Simulation summary

At the r²SCAN level, Ti2CuIn (space group I4/mmm, tetragonal) shows a bulk modulus of 117 GPa. According to HSE06, Al on Mg's site next to B on Mg's site in MgO (space group Fm-3m) (remark: Al_Mg–B_Mg(-1) has rearranged away from the named sites; Al_Mg–B_Mg can rearrange into a lower defect) has a metastable transition level above valence band (0/-1) of 5.75 eV, a metastable transition level below conduction band (0/-1) of 0.79 eV, a metastable transition level above valence band (-1/-2) of 6.35 eV and a metastable transition level below conduction band (-1/-2) of 0.19 eV. At the PBEsol level, Pb2GeHgTe4 (space group Cmmm, orthorhombic) shows a formation energy of -0.16 eV per atom. At the r2SCAN+U+rVV10 level, RbTiSn2Cl8 (space group P-1, triclinic) shows an electrons per atom (filled shells, Rb 4p) of 6.0, a band centre from the valence band top (filled shells, Rb 4p) of -10.19 eV, an electrons per atom (filled shells, Ti 3d) of 2.4, a band centre from the valence band top (filled shells, Ti 3d) of -2.55 eV, an electrons per atom (filled shells, Sn 5s) of 1.9 and a band centre from the valence band top (filled shells, Sn 5s) of -5.18 eV. At the r²SCAN level, V3Pd7 (space group C2/m, monoclinic) shows an elastic constant (C46) of -0.8 GPa. According to r²SCAN, Pt4CuSn (space group C2/m, monoclinic) has an absorption of a small sphere in water (400 to 700 nm) of 21 μm²/μm³ and an absorption of a small sphere in water (700 to 1350 nm) of 4.6 μm²/μm³. At the HSE06 level, Na2HgSnS2Te2 (space group Fmm2, orthorhombic) (ε_[001] = +1.5%, uniaxial) shows a theoretical band gap of 0.68 eV. At the HSE06 level, Cs2Ge2O3 (space group R-3m, rhombohedral) (cell parameters taken from Cs2Sn2O3) shows a theoretical smallest direct gap of 1.155 eV. At the r²SCAN level, Hf4VIr3 (space group I4/mmm, tetragonal) shows a field gradient Vzz (V) of -0.08 ×10²¹ V/m² and a field gradient's asymmetry (V) of 0.00. At the LDA level, AgNCO (space group Cmcm) (+0.8% biaxial strain in the (010) plane) (remark: doubtful: it relaxed to a cell whose proportions differ from the given one's by over 8%) shows an energy relative to the unstrained cell of 0.062 meV/atom and a mean in-plane stress, positive in tension of 0.336 GPa. When CuInS2 (chalcopyrite, I-42d) is measured, the band gap is 1.5 eV (298 K). According to PBEsol, CuInS2 (space group P3m1, trigonal) has a theoretical band gap of 0.19 eV. At the r²SCAN level, Zr2Ni6Ge (space group P-3m1, trigonal) shows an elastic constant (C11) of 295 GPa, an elastic constant (C12) of 127 GPa, an elastic constant (C13) of 142 GPa, an elastic constant (C33) of 268 GPa, an elastic constant (C44) of 25.3 GPa and an elastic constant (C14) of 33.8 GPa. At the r2SCAN+U level, CaInPuCl6 (space group P-31c, trigonal) shows an other spins edge below the valence band top of 0.28 eV and an other spins edge above the conduction band bottom of 1.65 eV. At the HSE06 level, Li2VO(P2O7) (space group P21/c) shows a theoretical band gap of 4.23 eV. At the r2SCAN with hybrid band edges level, La0.5Si0.5O1.07N0.46 deposited on GaN (remark: a learned potential made the glass) shows a hole barrier of 0.057 eV. According to r2SCANh, LuCd4O(BO3)3 (space group Cm, monoclinic) (geometry: r2SCAN) has a theoretical band gap of 3.51 eV. According to r²SCAN, Sc2FeCo3 (space group P63/mmc, hexagonal) has a formation energy of -0.27 eV per atom. According to HSE06, Sr2Cr2F10·H2O (space group Cmce, orthorhombic) has a sizes of the largest moments within atomic spheres (Cr) of 2.42 μB. According to r²SCAN, Cr2Rh3Ir4 (space group C2/m, monoclinic) has a states at the Fermi level per eV per atom of its element (Cr 3d) of 0.84, a states at the Fermi level per eV per atom of its element (Rh 4d) of 0.92 and a states at the Fermi level per eV per atom of its element (Ir 5d) of 0.81. At the HSE06 level, Ta2AlC MAX phase (space group P63/mmc) (-1.2% biaxial strain in the (10-10) plane) shows a volume of 14.0 Å³ per atom. At the r²SCAN level, SrZnPF (space group P4/nmm, tetragonal) (absolute temperature 600 K) shows a lattice thermal conductivity within one 100 nm grain (a) of 2.7 W/(m K), a lattice thermal conductivity within one 100 nm grain (b) of 2.7 W/(m K) and a lattice thermal conductivity within one 100 nm grain (c) of 1.5 W/(m K). According to r²SCAN, Hf6P2N (space group C2/m, monoclinic) has a volume of 17.0 Å³ per atom. At the MACE-MPA-0 (machine-learned potential) level, ordered Al0.75In0.25As (space group P-43m, cubic) (at p = 6 GPa) shows a volume of 23.1 Å³ per atom. According to SevenNet-0 (machine-learned potential), Nb2AlN (space group R-3m, rhombohedral) (remark: doubtful: it relaxed to a cell whose proportions differ from the given one's by over 8%) has a volume of 14.5 Å³ per atom. At the HSE06+SOC level, the Ge/Si1−xSnx (x = 0.09375) heterojunction, (110) orientation, at the in-plane lattice constant of Si0.25Ge0.75 shows an electron barrier from the first layer into the second of -0.334 eV, a hole barrier from the first layer into the second of 0.542 eV, a theoretical first layer's gap of 0.646 eV and a theoretical second layer's gap of 0.854 eV. At the r²SCAN level, Ba3Ir4Sn4 (space group I-43m, cubic) shows a field gradient Vzz (Ba) of -26.2 ×10²¹ V/m², a field gradient's asymmetry (Ba) of 0.00, a quadrupole coupling size (Ba) of 150 MHz, a highest NQR line (Ba) of 74.9 MHz, a field gradient Vzz (Sn) of -16.9 ×10²¹ V/m² and a field gradient's asymmetry (Sn) of 0.00. At the SevenNet-l3i5 (machine-learned potential) level, B7P2Bi3Sb2 (space group R3m) (at 2.5 GPa) shows a lowest optical phonon at the zone centre (negative if imaginary) of 37.23 cm⁻¹. According to r2SCAN+rVV10, TiGe2(010) [Fddd] covered by MoSi2(110) [I4/mmm] has a work of separation of 2.39 J/m², a shortest distance across of 2.41 Å and a contact potential of -0.51 eV. At the r²SCAN level, CaLa2BiO6 (space group R3, rhombohedral) shows a mean Bader charge (Ca) of 1.57 e, a mean Bader charge (La) of 2.14 e, a mean Bader charge (Bi) of 2.11 e and a mean Bader charge (O) of -1.33 e. At the r²SCAN level, CuInTiS3 (space group P21/m) shows a gap slope with pressure of -76.4 meV/GPa, a theoretical gap slope with log volume of 2.69 eV, a theoretical least direct gap slope with log volume of 2.12 eV and a hydrostatic bulk modulus of 35.2 GPa. At the r2SCAN+rVV10 level, a (010) slab of NaLiCa4Sb2O2 (space group Pmm2, orthorhombic) shows a surface energy of 0.94 J/m². In the lab, LuPd (Pm-3m) shows a volume of 19.91 Å³/atom (diffraction). At the PBEsol level, LuPd (space group Cmcm, orthorhombic) shows a volume of 20.3 Å³ per atom.